First-principles data

[r2SCAN meta-GGA] hexagonal Mg2Zr3Pd3 (space group P6_3/mcm): phonon energy ħω below which 50% of the resistivity ρ(77 K) arises = 12 meV
[r2SCAN+U] alpha-PbO2-type MnF2: compression modulus = 81 GPa [experiment: MnF2 (P42/mnm): bulk modulus 88.3 GPa (single crystal, Voigt-Reuss-Hill average of measured single-crystal constants)]